First-principles data

[AM05] A15 Mo3Pt, under 5 GPa: V/N = 15.0 A^3/atom [measured: Mo3Pt (Pm-3n) at ambient pressure: volume = 15.50 Å³/atom (diffraction)]